Q: What does DFT (r2SCAN) give for Ca₂MnH₆ (space group Fm3̄m)?
A: The calculated band gap is 0.56 eV.

Q: What does GW (G0W0@PBEsol) give for NaCl-type strontium monoselenide (-0.75% [001] uniaxial strain)?
A: The calculated band gap is 3.39 eV.
Measurements on unstrained SrSe (NaCl type, Fm-3m) find an optical gap of 3.73 eV (300 K, absorption edge).

Q: What does hybrid DFT (HSE06) give for GeH₂Br₂ (dibromogermane) (space group C2/c)?
A: The calculated band gap is 5.17 eV.

Q: What does hybrid DFT (HSE06) give for Pb₂Ta₂O₇ (lead pyrotantalate) (space group Ima2)?
A: The calculated band gap is 3.68 eV.

Q: What does AM05 give for TaNbMo (space group P3m1)?
A: The calculated band gap is 0.00 eV.

Task: estimate the optB88-vdW result for HfTiO₄ (hafnium titanate) (space group P2₁/m).
Answer: calculated band gap 3.52 eV
In the lab, HfTiO4 (orthorhombic, Pbcn) shows an optical gap of 3.42 eV (film, annealed, indirect allowed transition, XPS Hf:Ti 0.38:0.62, optical absorption).

Q: What does r2SCAN+rVV10 give for orthorhombic barium digermanide?
A: The calculated band gap is 0.74 eV.
In the lab, it shows a band gap of 1.0 eV (orthorhombic).

Q: What does HSE06@PBE give for the (0001) surface of CaMg2Sb2 (space group P-3m1) (7.6 Å film)?
A: The calculated band gap is 2.23 eV.

Q: What does hybrid DFT (HSE06) give for In₄SbAs₃ (space group Pmn2₁)?
A: The calculated band gap is 0.38 eV.

Task: estimate the hybrid DFT (HSE06) result for LiLuCl4 (space group I41/a).
Answer: calculated band gap 6.22 eV

Q: What does r2SCAN+rVV10 give for AlB₃O₆ (aluminium metaborate) (space group P2₁/c)?
A: The calculated band gap is 5.96 eV.

Q: What does DFT (r2SCAN) give for BaFeH₈ (space group P4̄)?
A: The calculated band gap is 2.06 eV.

Task: estimate the DD-r2SCANH with spin-orbit coupling result for elpasolite Cs₂NaYBr₆ (space group Fm3̄m).
Answer: calculated band gap 7.03 eV

Q: What does hybrid DFT (HSE06) give for Li₃NdBi₂ (space group P3̄m1) (remark: 4f levels left out)?
A: The calculated band gap is 0.00 eV.

Task: estimate the PBE0 result for KSc(SO₄)₂ (space group P3̄m1).
Answer: calculated band gap 6.97 eV

Q: What does r2SCANh give for TlFe(CO3)2 (space group R-3)?
A: The calculated band gap is 2.90 eV.

Q: What does r2SCAN+rVV10 give for MnZn₂As₂ (space group Pmmn)?
A: The calculated band gap is 0.44 eV.

Task: estimate the hybrid DFT (HSE06) result for Nb₃As₂Se₅ (space group I4mm).
Answer: calculated band gap 1.31 eV

Task: estimate the r2SCAN+rVV10 result for Tl₂SeO₃ (thallous selenite) (space group C2).
Answer: calculated band gap 3.28 eV

Q: What does HSE06@PBE give for ZnSiN2 (space group R3m) (+4.5% biaxial strain in the (11-20) plane)?
A: The calculated band gap is 1.62 eV.

Q: What does hybrid DFT (HSE06) give for Ag₂PdBr₆ (space group P3̄1m)?
A: The calculated band gap is 1.09 eV.

Task: estimate the hybrid DFT (HSE06) result for RbHIBr (space group Ima2).
Answer: calculated band gap 4.92 eV

Task: estimate the hybrid DFT (HSE06) result for SrIBr (strontium bromoiodide) (space group Pnma).
Answer: calculated band gap 4.96 eV
In the lab, SrIBr (Pnma) shows an optical gap of 5.7 eV (78 K).

Q: What does hybrid DFT (HSE06) give for SrSn₃Te₄ (space group P4/mmm)?
A: The calculated band gap is 0.53 eV.

Task: estimate the GW (G0W0@PBE) result for Al3SbAs2 (space group P3m1).
Answer: calculated band gap 1.27 eV

Q: What does hybrid DFT (HSE06) give for NaVN2 (space group I-42d)?
A: The calculated band gap is 2.43 eV.

Q: What does hybrid DFT (HSE06) give for K₂ZnCl₄ (dipotassium tetrachlorozincate) (space group Pnma)?
A: The calculated band gap is 5.96 eV.

Task: estimate the hybrid DFT (HSE06) result for TlAgMgCl₆ (space group P312).
Answer: calculated band gap 2.13 eV

Task: estimate the DFT (r2SCAN) result for a (111)-oriented surface of L12 ScPt₃ (6.9-Å-thick slab).
Answer: calculated band gap 0.00 eV

Task: estimate the hybrid DFT (HSE06) result for La₃TeS₂Br₃ (space group P2₁/m).
Answer: calculated band gap 2.95 eV

Task: estimate the DFT (PBE) result for HfNbC2 (space group P-6m2).
Answer: calculated band gap 0.00 eV

Task: estimate the HSE06+D3 result for Mn₂FeCl₆ (space group Pnnm).
Answer: calculated band gap 3.82 eV